Calculated properties

Q: What does HSEsol give for FeGe2 (iron germanide) (No. 140)?
A: The theoretical Eg is 0.00 eV.
Measurements on it find a band gap of 0 eV (metallic, no gap).

Task: estimate the HSE06 hybrid DFT result for Ba7Cl2F12 (No. 174).
Answer: theoretical Eg 7.60 eV

Q: What does HSE06 hybrid DFT give for intermetallic Ti2Cu3Ga (No. 166)?
A: The theoretical Eg is 0.00 eV.

Q: What does HSE12s give for YZr2Ga (Cmcm)?
A: The theoretical Eg is 0.00 eV.

Q: What does PBE0 give for 1T-HfSe2 (No. 164)?
A: The theoretical Eg is 1.99 eV.
In the lab, HfSe2 (P-3m1) shows a band gap of 1.13 eV (n-type).

Q: What does HSE06 hybrid DFT give for CsBa2Br5 (cesium barium bromide) (No. 14)?
A: The theoretical Eg is 5.63 eV.

Q: What does G0W0 with spin-orbit coupling give for BaSn3S4 (barium tin sulfide) (No. 146)?
A: The theoretical Eg is 2.35 eV.

Q: What does r2SCAN meta-GGA give for intermetallic Pd8Zn2Al (No. 12)?
A: The theoretical Eg is 0.00 eV.

Q: What does HISS give for intermetallic Nb3Rh (No. 225)?
A: The theoretical Eg is 0.00 eV.
When Nb3Rh (Pm-3n) is measured, the band gap is 0 eV (a metal, no gap).

Q: What does HSE12s give for the (100) surface of Li3BrI2 (Imm2) (10.9 Å film)?
A: The theoretical Eg is 5.48 eV.

Q: What does r2SCAN meta-GGA give for In6Si5 (indium silicide) (No. 167)?
A: The theoretical Eg is 0.24 eV.

Task: estimate the HSE06 hybrid DFT result for BaCu2F8 (barium copper fluoride) (No. 2).
Answer: theoretical Eg 2.92 eV

Q: What does HSE06 hybrid DFT give for K3MoO3(PO4) (No. 12)?
A: The theoretical Eg is 4.90 eV.

Task: estimate the DFT (PBEsol) result for Ag2BiAsO6 (No. 5).
Answer: theoretical Eg 0.00 eV

Q: What does HSE06@PBE give for SrCd2As2 (strontium cadmium arsenide) (No. 164) (under uniaxial strain of +1.6% in the [0001] direction, other dimensions fixed)?
A: The theoretical Eg is 0.72 eV.

Q: What does PBEsol+DMFT give for Ni2C (nickel carbide) (No. 140)?
A: The theoretical Eg is 0.00 eV.

Task: estimate the HSE06 hybrid DFT result for TlCaSCl (No. 160).
Answer: theoretical Eg 3.27 eV

Task: estimate the r2SCAN+rVV10 result for Cs2RaI4 (cesium radium iodide) (No. 12).
Answer: theoretical Eg 3.79 eV

Q: What does optB88-vdW give for MgAl2O4 spinel (-1% uniaxial deformation along [110])?
A: The theoretical Eg is 5.53 eV.

Task: estimate the HSE06 hybrid DFT result for chalcopyrite LiInTe2.
Answer: theoretical Eg 2.26 eV
Measurements on it find a band gap of 1.46 eV (chalcopyrite).

Task: estimate the HSE06 hybrid DFT result for CaAu2O2 (calcium gold oxide) (No. 141).
Answer: theoretical Eg 1.80 eV

Q: What does DD-RSH-CAM with spin-orbit coupling give for Cs2AgLaCl6 (cesium silver lanthanum chloride) (No. 225)?
A: The theoretical Eg is 7.26 eV.

Q: What does HSE06 hybrid DFT give for PdCrSbO6 (No. 102)?
A: The theoretical Eg is 2.13 eV.

Task: estimate the DFT-LDA result for intermetallic HfAl2 (No. 191).
Answer: theoretical Eg 0.00 eV